Simulation summary

| compound | symmetry | case | measured | functional | remark | result |
|---|---|---|---|---|---|---|
| Pt2SrAs2 | I4/mmm | - | - | r2SCAN+rVV10 | - | volume 20.2 Å³ per atom |
| Al2SrAs2 | R-3m | - | - | r2SCAN+rVV10 | - | volume 24.6 Å³ per atom |
| Hf2ZrSe6 | C2/m | sheet, 1 layer | - | PBE+D3(BJ) | - | cleavage energy 0.43 J/m² |
| TiZrVN3 | I4mm | - | - | DFT (PBEsol) | - | lowest optical phonon at the zone centre (negative if imaginary) 164.9 cm⁻¹ |
| NbTaN2 | P-6m2 | - | - | LDA (VWN) | - | calculated band gap 0.00 eV |
| Ca3MgN | P63/mmc | - | - | r2SCAN+rVV10 | - | volume 27.3 Å³ per atom |
| LuRa2SbO6 | Fm-3m | - | - | r2SCAN meta-GGA | - | electronic permittivity by r2SCAN 4.09 |
| Ag3RbS2 | P-3m1 | - | - | r2SCAN+rVV10 | - | density 4.88 g/cm³; energy above competing phases 31 meV/atom; cohesive energy 3.21 eV/atom |
| Ti2TaC3 | P-3m1 | - | - | AM05 | - | formation energy -0.84 eV per atom |
| K5Rb3O4 | Cm | - | - | r2SCAN meta-GGA | - | density 3.09 g/cm³; cohesive energy 2.61 eV/atom |
| PdPt3S4 | Fmmm | - | - | r2SCAN meta-GGA | - | net magnetic moment 0.00 μB per atom |
| PbSc2C MAX phase | - | - | - | r2SCAN+rVV10, from the optical spectrum | - | plasma energy of the free electrons 4.62 eV |
| rocksalt barium monotelluride | Fm-3m | - | volume 42.62 Å³/atom (diffraction) | TPSS | - | volume 44.0 Å³ per atom |
| Nb7S12 | Pm | - | - | DFT (PBE) | - | formation energy -1.15 eV per atom |
| NaSbBF7 | Pmn2_1 | - | - | DFT (PBE) | - | formation energy -2.67 eV per atom |
| Li2YBi2 | P-3m1 | - | - | r2SCAN+rVV10, from the optical spectrum | - | plasma energy of the free electrons 3.62 eV |
| Sn2PbLi2 | P4/mmm | - | - | r2SCAN meta-GGA | - | width of the hyperbolic range of photon energy 0.00 eV; chroma C* 2; lightness L* 94; redness a* -2; yellowness b* -1; least plasma energy over polarisations 6.23 eV |
| B2 ZnAu | - | under an applied pressure of 20 GPa | ZnAu (CsCl type, Pm-3m) at ambient pressure: band gap 0 eV (a metal, no gap) | r2SCAN meta-GGA | - | calculated band gap 0.00 eV |
| Cr4O11 | P1 | - | - | r2SCAN meta-GGA | - | density 2.68 g/cm³; cohesive energy 4.74 eV/atom |
| ilmenite sodium metaantimonate | R-3 | - | - | r2SCAN meta-GGA | - | formation energy -1.79 eV per atom |
| MgTl2S2 | P-3m1 | - | - | r2SCAN meta-GGA | - | mean electron effective mass 0.42 electron masses |
| TiGa3O6 | R3 | - | - | WC | - | net magnetic moment 0.09 μB per atom |
| AuBaSi | P-6m2 | - | - | r2SCAN meta-GGA | - | phonon-limited resistivity at 300 K along the best direction 27.07 μΩ cm; ratio of the highest to the lowest resistivity by direction 13.79; phonon-limited resistivity at 77 K by Ziman's formula in r2SCAN 7.05 μΩ cm; rise of the phonon-limited resistivity with temperature at 300 K in r2SCAN 0.356 % per K; Drude lifetime of the electrons at 300 K in r2SCAN 6.3 fs; plasma energy in r2SCAN 4.46 eV |
| W2Tm3O3S4Cl3 | P3 | - | - | vdW-DF-cx | 4f moments left out | net magnetic moment 0.00 μB per atom |